DFT results

## Ni$_5$LiP [P4/mmm, #123], ε = +4.5% along [110], all other strain components zero
r²SCAN results
mean density of states in a window of roughly ±0.2 eV centred on E$_F$: 0.837 states/eV per atom
spin polarization near E$_F$: -56.64 %
highest spin magnetic moment among all atomic sites: 0.551 μ_B
E$_{strain}$: 17.44 meV per atom
uniaxial stress (+ tensile, − compressive): 10.63 GPa

## CuMg$_2$V$_2$O$_8$ [P2$_1$/c, #14]
HSE results
computed direct band gap: 3.78 eV

## SrHgTi$_2$O$_6$ [C2/c, #15]
r²SCAN results
Hg 5d PDOS per atom integrated over occupied states: 9.7
DOS-weighted average of E − E$_{VBM}$ over occupied Hg 5d states: -5.05 eV
Ti 3d PDOS per atom integrated over occupied states: 2.0
DOS-weighted average of E − E$_{VBM}$ over occupied Ti 3d states: -2.48 eV
O 2p PDOS per atom integrated over occupied states: 5.0
DOS-weighted average of E − E$_{VBM}$ over occupied O 2p states: -1.76 eV

## SrBiO3 [R-3]
r²SCAN results
cell volume per atom: 15.7 Å³/atom
observed: SrBiO3 (P21/c): volume 15.38 Å³/atom (diffraction)